MoPd2Au2(10-10) slab in P-3m1, d_slab = 9.7 Å
functional: BLYP
N(E) within ~0.2 eV of EF: 0.653 states/eV per atom

Sc4IrAu2Zn in R-3m
functional: r2SCAN meta-GGA
mean Bader effective charge QB of Sc: 1.61 e
mean Bader effective charge QB of Ir: -2.15 e
mean Bader effective charge QB of Au: -1.77 e
mean Bader effective charge QB of Zn: -0.74 e

Sc2Si2N4Se in R-3
functional: r2SCAN+rVV10
net magnetization: 0.00 μB per atom

K3TlU2Se6 in C2/m
functional: r2SCAN+rVV10
net magnetization: 0.33 μB per atom

CoNiZn2 in P4/mmm
functional: HISS
N(E) within ~0.2 eV of EF: 0.219 states/eV per atom
spin polarisation of the electronic states near the Fermi level: -10.22 %
highest spin moment of any atom: 1.885 μ_B

titanium tetrafluoride in C2/c, calculated at 300 K
functional: r2SCAN+rVV10
κ_lat: 1.5 W m-1 K-1
isotope-pure lattice thermal conductivity (LTC): 1.5 W m-1 K-1
lattice thermal conductivity at a grain size of 100 nm: 1.4 W m-1 K-1
phonon thermal diffusivity: 0.60 mm²/s
CV: 2.55 MJ/(m³ K)
mode-heat-capacity-weighted average anharmonic linewidth as a percentage of frequency: 5.3

ZrBi(10-10) slab in P63/mmc
functional: RPBE
RPBE-calculated nitrogen adsorption energy ΔE_N*: -1.58 eV

NaP7 in I41/acd
functional: r2SCAN shifted to the HSE06 gap
calculated offset of the absorption onset above the band gap: 0.10 eV
absorption threshold for vertical transitions at α = 10 μm⁻¹: 2.69 eV
absorption coefficient at 589 nm from direct transitions: 0.00 per μm
ideal PCE at 0.5 μm absorber thickness (direct transitions only): 11.0 %

Fm-3m NaCl(100) on Cmcm Ta3N5(001)
functional: r2SCAN+rVV10 with HSE06 band edges
valence-band offset (NaCl minus Ta3N5): -2.51 eV
conduction-band offset (NaCl minus Ta3N5): 1.94 eV

Gd2VO4(PO4) in I-4m2
functional: HSE06 hybrid DFT
calculated minimum vertical gap between the valence and conduction bands: 4.64 eV

Rb2NiWS4 in Fddd
functional: r2SCAN+rVV10
volume: 25.9 A^3/atom

Zn3As2 in P42/nmc, no spin
functional: r2SCAN+rVV10
formation energy from the elements: -0.20 eV per atom
measured: Zn3As2 (P42/nmc): formation enthalpy -136 kJ/mol

Ba2MgCu3Sb4 in P-4m2
functional: r2SCAN+rVV10
stiffness matrix element C11: 98.8 GPa
stiffness matrix element C12: 49.8 GPa
stiffness matrix element C13: 38.5 GPa
stiffness matrix element C33: 96.0 GPa
stiffness matrix element C44: 44.1 GPa
stiffness matrix element C66: 31.5 GPa

La3WN5 in I4/mcm
functional: r2SCAN meta-GGA
formation energy from the elements: -1.44 eV per atom

Sc2AuAl3 in R-3m
functional: r2SCAN meta-GGA
imaginary part of the dielectric constant due to interband transitions at 3 eV: 9.7
imaginary part of the dielectric constant due to interband transitions at 5 eV: 12

Mg2CdZnSe4 in I-42m, V(Zn) center
functional: r2SCAN+rVV10 with HSE06 band edges
remark: further charges may be stable
trap level Et − Ev (-/2-): 1.55 eV
trap depth Ec − Et (-/2-): 1.16 eV

Ca2PdCu in P21/m
functional: r2SCAN meta-GGA
partial DOS of Ca 3d states at EF per eV and Ca atom: 0.28
partial DOS of Pd 4d states at EF per eV and Pd atom: 0.085
partial DOS of Cu 3d states at EF per eV and Cu atom: 0.041

LaZn9Al2 in I41/amd
functional: r2SCAN meta-GGA
bulk modulus B: 88 GPa

InGaSeS in P-3m1, calculated at 600 K
functional: r2SCAN+rVV10
a-axis phonon thermal conductivity κph: 8.6 W m-1 K-1
LTC along the b-axis: 8.6 W m-1 K-1
κL along c: 0.76 W m-1 K-1

SC16 gallium(III) arsenide, [001] axis strained uniaxially by +3%
functional: GFN1-xTB (tight binding)
volume: 22.5 A^3/atom
measured: unstrained GaAs (F-43m): volume 22.59 Å³/atom (diffraction)

Pmmn CuTe(001) on an I-4 ZnIn2Te4(100) substrate
functional: r2SCAN+rVV10
remark: this method failed a lab check: work of separation
interface separation energy: 0.180 J m⁻²

chalcopyrite Ga2SbAs
functional: r2SCAN + SOC
remark: The undoped crystal's own electrons and holes change the coefficient by 10 μV/K or more up to 10¹⁸ per cm³ at 900 K, and the second set's often at heavier doping and lower temperature too. Those values hang on the gap, and on giving electrons and holes the same relaxation time. r2SCAN usually makes a gap too narrow. HSE06 gives these bands a gap of 0.97 eV
undoped Seebeck coefficient α at 300 K (scattering rate ∝ DOS): -922 μV K⁻¹
undoped Seebeck coefficient α at 600 K (scattering rate ∝ DOS): -454 μV K⁻¹
undoped Seebeck coefficient α at 900 K (scattering rate ∝ DOS): -310 μV K⁻¹

LaNi2Sb2 in C2/m
functional: r2SCAN meta-GGA
volume: 20.6 A^3/atom

Sc5Ir4Sn in P4/mmm
functional: r2SCAN meta-GGA
small-sphere absorption in water over the 400–700 nm range: 18 μm²/μm³
small-sphere absorption in water over the 700–1350 nm range: 3.6 μm²/μm³

La3Co4Al4 in I-43m
functional: r2SCAN meta-GGA
mean Bader effective charge QB of La: 1.23 e
mean Bader effective charge QB of Co: -1.59 e
mean Bader effective charge QB of Al: 0.67 e

cubic boron arsenide, -1% equibiaxial strain in (110)
functional: r2SCAN meta-GGA
energy relative to the unstrained structure: 3.298 meV/atom
average in-plane stress (tensile positive): -3.830 GPa

SrNi in P63/mmc
functional: SevenNet-0 (machine-learned potential)
volume: 24.9 A^3/atom

LaF2Cl in R-3m
functional: CHGNet 0.3.0+D3(BJ) (machine-learned potential)
lowest zone-centre optic mode frequency (negative when imaginary): 52.89 1/cm

CaCrF6 in R-3
functional: vdW-DF-C09
N(E) within ~0.2 eV of EF: 0.938 states/eV per atom
spin polarisation of the electronic states near the Fermi level: 100 %
highest spin moment of any atom: 1.820 μ_B

LaZn2GeP in Cmcm
functional: vdW-DF-cx
N(E) within ~0.2 eV of EF: 0.243 states/eV per atom

BaBi2O4 in R-3m
functional: r2SCAN and r2SCAN+rVV10
max. polar LO freq.: 691 1/cm

C10H13ClN3O3P in P-1
functional: r2SCAN+rVV10
energy above hull (E_hull): 268 meV/atom
cohesive energy of the solid: 4.70 eV per atom
crystal density: 1.56 g/cm^3